crystal	symmetry	functional	remark	magnetic moment [Bohr magnetons per atom]	measured
Ge1 Pd1 V1	Pnma	DFT-PBEsol	-	0.00	-
Ba1 Cr10 S16	P-1	DFT-r2SCAN	-	0.00	-
hexagonal iron germanide	P6/mmm	rev-vdW-DF2	in its own antiferromagnetic order	0.00	FeGe (P213): net moment = 0.5 μB/atom (on a bulk sample)
Br5 Cl1 Tl2 V1	I4mm	r2SCAN+U+rVV10	-	0.00	-
Co4 Cu1 Ga5	P4/mmm	DFT-r2SCAN	-	0.00	-
N4 Sc1 Ta3	Pm-3m	DFT-r2SCAN	-	0.00	-
L12 Fe3Pt	Pm-3m	revPBE	-	2.17	saturation moment per atom = 2.2 μB (Cu3Au (L1_2) type, ordered, extrapolated to 0 K, magnetization)
Bi6 In2 Sr5	Pbam	r2SCAN+rVV10	-	0.00	-
Mn1 Pa1 Rb1 Se4	P21/m	r2SCAN+rVV10	-	0.00	-
scacchite (manganese chloride)	-	LAK	-	1.67	-
orthorhombic yttrium orthoferrite	-	DFT-PBE	in its own antiferromagnetic order	0.00	-
K1 O4 Pu1 Rb1	Cmcm	DFT-r2SCAN	-	0.00	-